Computed values

formula & space group & system & observed & functional & remark & result \\
\hline
trigonal Sr3Al2NbO9 & P-3m1 & - & - & DFT (r2SCAN) & - & shear modulus 107 GPa; Young's modulus 268 GPa; Poisson ratio 0.25; density 5.31 g/cm³; hydrostatic bulk modulus 178 GPa; universal anisotropy index 0.09 \\
Sr5Ti8Sn3O24 & Pmm2 & - & - & DFT (r2SCAN) & - & volume 13.0 Å³/atom \\
TlSr2CaCu2O7 & P4/mmm & - & - & DFT (r2SCAN) & - & permittivity at 633 nm (ε1) 3.0; permittivity at 633 nm (ε2) 1.4 \\
trigonal HgNp2I6 & P-31m & - & - & hybrid DFT (HSE06) & - & computed band gap 2.46 eV \\
chalcopyrite zinc tin arsenide & - & hole transport & - & r2SCAN with spin–orbit coupling & The undoped crystal's own electrons and holes change the coefficient by 10 μV/K or more up to 10¹⁸ per cm³ at 600 K and up to 10¹⁹ at 900 K, and the second set's often at heavier doping and lower temperature too. Those values, of which some even have their sign reversed, hang on the gap, and on giving electrons and holes the same relaxation time. r2SCAN usually makes a gap too narrow. HSE06 gives these bands a gap of 0.71 eV & Seebeck coefficient at 600 K (doping 1e+18 per cm³) 231 μV/K; Seebeck coefficient at 600 K (doping 1e+19 per cm³) 346 μV/K; Seebeck coefficient at 600 K (doping 1e+20 per cm³) 180 μV/K; Seebeck coefficient at 600 K (doping 1e+21 per cm³) 73 μV/K \\
tetragonal LiAgIn2S4 & I-42m & - & - & DFT (r2SCAN) & - & electron mass (in the ab plane) 0.23 m_e; electron mass (along c) 0.25 m_e \\
amorphous Ti0.56Ba0.25Nb0.14Ga0.05O1.795 & - & - & - & r2SCAN with HSE06's shift & a learned potential made the glass & computed Tauc gap 4.338 eV; refractive index at 633 nm 2.103 \\
TiRu3Al2 & P4/mmm & neutral Al-on-Ru antisite (next to 8 Al), 24-atom cell & - & DFT-PBEsol & - & density of states within about 0.4 eV of the Fermi level 0.441 states/eV per atom \\
orthorhombic TiFe6Ge6 & Immm & with the lattice vectors of MnFe6Ge6 & - & DFT (r2SCAN) & - & net magnetic moment 1.09 μB/atom \\
trigonal Pb2HgZn3O6 & P3m1 & - & - & MACE-MPA-0 (machine-learned potential) & - & volume 16.3 Å³/atom \\
monoclinic Na3PaSn2S6 & C2/m & - & - & hybrid DFT (HSE06) & - & computed least direct gap 2.08 eV; computed band gap with spin-orbit coupling 1.89 eV; computed least direct gap with spin-orbit coupling 1.96 eV \\
Hf2TiPd4Sb4 & Pm & - & - & DFT (r2SCAN) & - & states at the Fermi level 0.17 per eV per atom \\
Ba3TiSn2O9 & P-3m1 & - & - & hybrid DFT (HSE06) & - & computed least direct gap 4.58 eV; computed band gap with spin-orbit coupling 4.32 eV; computed least direct gap with spin-orbit coupling 4.54 eV \\
monoclinic NaLiPaSe3 & P21/m & - & - & hybrid DFT (HSE06) & - & computed least direct gap 2.09 eV \\
rhombohedral BeZnSTe & R3m & - & - & LDA (VWN) & - & computed smallest direct gap 0.899 eV \\
orthorhombic HoRhGe2 & Immm & - & - & DFT (r2SCAN) & - & mean Bader charge (Ho) 1.65 e; mean Bader charge (Rh) -1.04 e; mean Bader charge (Ge) -0.30 e \\
monoclinic Ag2SiTe3 & Cc & n-type conduction & - & HSE06 with spin–orbit coupling & - & Seebeck coefficient at 600 K (doping 1e+18 per cm³) -374 μV/K; Seebeck coefficient at 600 K (doping 1e+19 per cm³) -208 μV/K; Seebeck coefficient at 600 K (doping 1e+20 per cm³) -142 μV/K; Seebeck coefficient at 600 K (doping 1e+21 per cm³) -66 μV/K \\
hexagonal HfPd2Zn3 & P6/mmm & - & - & DFT (r2SCAN) & metallic, and in good metals electrons carry most of the heat & bulk over shear modulus 2.60; longitudinal sound speed 4.66 km/s; transverse sound speed 2.35 km/s; mean sound speed 2.63 km/s; Debye temperature 313 K; minimum lattice thermal conductivity 0.83 W/(m K) \\
orthorhombic BaNb2O4 & Pbcm & - & - & hybrid DFT (HSE06) & - & computed least direct gap 1.52 eV; computed band gap with spin-orbit coupling 1.46 eV \\
orthorhombic SmPtSn(001) slab & Pnma & top layer Sm, then PtSn & - & DFT (r2SCAN) & - & surface energy 1.33 J/m2 \\
cubic K2TlPuO6 & Fm-3m & - & - & DFT (r2SCAN) & - & electron density of states mass 2.0 m_e; effective density of conduction states at 300 K 6.9e+19 per cm³; distance to the next conduction band of its spin 0.21 eV; hole mass 1.6 m_e; hole density of states mass 3.6 m_e; effective density of valence states at 300 K 1.7e+20 per cm³ \\
tetragonal Sr2Pd3CuGa4 & P-4m2 & - & - & DFT (r2SCAN) & - & unscreened plasma energy of free electrons 5.15 eV; least unscreened plasma energy over polarisations 4.03 eV; lowest plasmon 11.72 eV; plasmonic quality −ε1/ε2 at 633 nm 1.2; sunlight absorbed by an opaque piece 27 %; daylight through a 10 nm film 37 % \\
MgCu2TiTe4 & I-4 & - & - & DFT-PBEsol & doubtful & hole mass (harmonic mean over directions) 0.731 m_e \\
tetragonal lithium aluminum telluride & I-42d & - & - & r2SCAN+rVV10 & - & computed band gap 2.67 eV \\
Cs2Pb2BrCl5 & Cm & - & - & r2SCAN+SOC & - & energy of mixing from CsPbBr3 and CsPbCl3 in the Cmcm structure 0.716 meV/atom \\
tetragonal CaLa5Zn4 & P4/mmm & - & - & DFT (r2SCAN) & - & mean Bader charge (La) 0.83 e; mean Bader charge (Zn) -1.22 e \\
monoclinic C3H6N2S & P21/c & - & volume 9.55 Å³/atom (120 K, diffraction) & PET-OMAD-S+D3(BJ) (machine-learned potential) & - & volume 8.6 Å³/atom \\
AuSb4 & P21/c & - & - & r2SCAN+rVV10 & - & nearest neighbours (Au–Sb) 2.78 Å; nearest neighbours (Sb–Sb) 2.88 Å \\
trigonal CaInIrO6 & P-31c & neutral Ir vacancy (V_Ir), Ir-rich chemical potentials & - & DFT (r2SCAN) & - & unrelaxed formation energy 12.49 eV; change of net moment 3.1 μB \\
Ca2Cu4Ga3Ge & P-4m2 & - & - & DFT (r2SCAN) & - & shear modulus 28.1 GPa; Young's modulus 75.4 GPa; Poisson ratio 0.34; density 5.87 g/cm³; hydrostatic bulk modulus 79.6 GPa \\
amorphous Al–N (50 at.% Al and 50 at.% N) & - & Ag at an interstitial site (Ag_i) & - & hybrid DFT (HSE06) & this method missed its lab check in oxides; a learned potential made the glass & standard deviation over sites of the vertical level above valence band (charge +2 to +1) 0.55 eV \\
monoclinic CrTi2(PO4)3 & C2/c & - & - & r2SCAN+U & - & energy above hull 40 meV/atom; density 3.22 g/cm³ \\